First-principles data

compound; symmetry; theory; remark; formation energy per atom [eV per atom]; measured
VAl₂O₄; P2₁/m, #11; r²SCAN+U; -; -3.00; -
Pd₃Fe; Imm2, #44; r²SCAN; -; -0.10; Pd3Fe (Pm-3m): formation enthalpy -63.99 kJ/mol (high-temperature direct synthesis calorimetry)
AgAuZrMg; F4̄3m, #216; TM; -; -0.34; -
Cu₂GeO₃; Imm2, #44; r²SCAN; -; -0.97; -
Pu₂AgTlCl₈; P2/m, #10; r²SCAN+rVV10; -; -1.91; -
Ga₄PtCsGe₂; P4/mmm, #123; r²SCAN+rVV10; -; -0.31; -
Sn₂InAu₂Si₃; C2/m, #12; r²SCAN; -; -0.05; -
Bi4O5F2; P-1; r²SCAN; -; -1.55; -
Cd₅S₂Te₃; R3̄m, #166; PBEsol; -; -0.33; -
GaNaPH; P6₃mc, #186; SCAN; doubtful: it includes the strain energy of another functional's geometry; -0.43; -
Rh₃Te₄; Fd3̄m, #227; r²SCAN; -; -0.41; -
Cu₂Rh₄WMo; Cmmm, #65; rVV10; doubtful: it includes the strain energy of another functional's geometry; -0.10; -
Co₄Zr₄Y₅; I4/m, #87; r²SCAN; -; -0.04; -
Al₂CrNb₃C₂; P3m1, #156; RPA@r²SCAN; doubtful: it includes the strain energy of another functional's geometry; -0.47; -
Al₂Ni₄TiHf; P6̄m2, #187; r²SCAN; -; -0.61; -
BiInKH; P3m1, #156; PET-OMat-S (machine-learned potential); -; -0.21; -
NpY₂La₃N₆; C2/m, #12; r²SCAN; -; -1.68; -
InCoLa₂O₆; P2₁/c, #14; r²SCAN+U; -; -2.69; -
Sr2SnO4; P42/ncm; r²SCAN+rVV10; -; -2.72; -
pyrochlore Cr₂Y₂O₇; -; r²SCAN; -; -2.97; -
NbTaTi; P3m1, #156; PBEsol; -; 0.02; -
Ga₂InAl₃As₂P₄; C2, #5; SCAN; doubtful: it includes the strain energy of another functional's geometry; -0.53; -
NdSCl; P2₁/c, #14; r²SCAN+rVV10; -; -2.56; -
C₁₀H₄O₂Se₄; P1̄, #2; r²SCAN+rVV10; -; -0.06; -
Ru₂MnSb; Fm3̄m, #225; RPA@PBEsol; doubtful: it includes the strain energy of another functional's geometry; -0.22; -
Mn₂YPN; Cmcm, #63; r²SCAN; -; -1.12; -
spinel disodium tungstate; -; HSE06+D3; -; -2.18; formation enthalpy -1545 kJ/mol (reaction calorimetry)
barium hydride; Pnma, #62; vdW-DF3-opt2; -; -0.61; formation enthalpy -42.7 kcal/mol (298 K)
Ta5Nb2; P6/mmm; r²SCAN; -; 0.14; -
ZrNi2Ge; P63/mmc; LDA; -; -0.70; -
La4SiSbTe2; Imma; SevenNet-0 (machine-learned potential); -; -1.28; -
PdCo₂Fe₅; R3m, #160; r²SCAN; -; -0.04; -